Calculated properties

formula & symmetry & system & experimental value & method & remark & result \\
\hline
ordered Cs$_{0.25}$Rb$_{0.75}$Cl & Pm-3m & - & - & PBEsol & - & arithmetic mean of the Voigt and Reuss shear moduli 7.80 GPa; polycrystalline Young's modulus (Hill) 20.14 GPa; maximum zone-centre vibrational frequency of the computational cell 139.2 cm⁻¹; mixing energy relative to RbCl and CsCl in the Fm-3m structure 9.208 meV atom⁻¹; polycrystalline Poisson's ratio ν (Hill average) 0.290; polycrystalline longitudinal elastic wave velocity v$_{l}$ 2.970 km/s \\
K$_{2}$LuScS$_{4}$ & P2/c & - & - & derived from a calculation of effective masses (r²SCAN on HSE06's structure, without spin-orbit coupling) & - & heavier-to-lighter carrier mean effective mass ratio (r2SCAN) 1.08 \\
cubic caesium calcium bromide & - & - & - & PBE0@PBE & - & calculated direct band gap 6.597 eV \\
ScAu$_{3}$ & P6$_{3}$/mmc & neutral Au-on-Sc antisite defect (Au$_\text{Sc}$), supercell of 24 atoms & - & r2SCAN & - & D(E) averaged from about 0.4 eV below to about 0.4 eV above E$_{F}$ 0.440 states/eV per atom \\
NbRh & P4/mmm & - & - & PET-OMAD-S (machine-learned potential) & without LO-TO splitting & highest phonon wavenumber at q = 0 (without LO–TO splitting) 211 cm⁻¹ \\
Ra$_{2}$VO$_{3}$F$_{3}$ & Cm & - & - & HSE06 & - & calculated direct gap E$_{g}$^dir 5.01 eV \\
MgO (magnesia) & - & strained +4.5% in shear between [001] and [110] & unstrained MgO (periclase, Fm-3m): bulk modulus 162 GPa (298 K) & PBEsol & - & bulk modulus B 158 GPa \\
Sn$_{2}$Pb$_{3}$Si$_{3}$ & P3m1 & (11-20)-oriented surface, 6.6 Å thin film & - & PBEsol & doubtful: it includes the strain energy of another functional's geometry & E$_{surf}$ 0.2 J/m2 \\
karrooite (MgTi2O5) & Cmcm & (001) surface, 10.1 Å film & bulk MgTi2O5 (pseudobrookite, Cmcm): band gap 3.4 eV & LDA & - & calculated direct band gap 2.406 eV \\
CsI (cesium iodide) & Cmcm & - & - & HSE06 & - & magnetic moment 0.0 Bohr magnetons per atom \\
KCd$_{4}$As$_{3}$ & R-3m & - & - & r2SCAN & - & formation energy from the elements -0.4 eV per atom \\
BaB$_{2}$O$_{4}$ (barium borate) & P2$_{1}$/c & - & - & r2SCAN & - & calculated direct gap E$_{g}$^dir 6.11 eV \\
MnAu$_{2}$ & Pnma & double counting: fixed, kelvin: 600 & - & PBEsol+DMFT at 600 K with a fixed double counting, paramagnetic & - & charge gap of the paramagnetic DMFT solution 0.0 eV; largest long-lived local moment of the paramagnet along a single axis from dynamical mean-field theory 3.9 Bohr magnetons; maximum DMFT instantaneous local moment √⟨m_z²⟩ 4.01 Bohr magnetons \\
NbAs (niobium arsenide) & I4$_{1}$md & - & - & PBEsol & - & arithmetic mean of the Voigt and Reuss shear moduli 95.48 GPa; polycrystalline Young's modulus (Hill) 242.9 GPa; second-order elastic constant C$_{11}$ 291.4 GPa; second-order elastic constant C$_{12}$ 155.2 GPa; second-order elastic constant C$_{13}$ 122.5 GPa; second-order elastic constant C$_{33}$ 235.7 GPa \\
CsCl-type ScCd & - & - & - & PBEsol & - & cell volume per atom 21 A^3/atom \\
cubic perovskite SZO & - & - & SrZrO3 (Pnma): volume 13.79 Å³/atom (diffraction) & r2SCAN & - & cell volume per atom 14 A^3/atom \\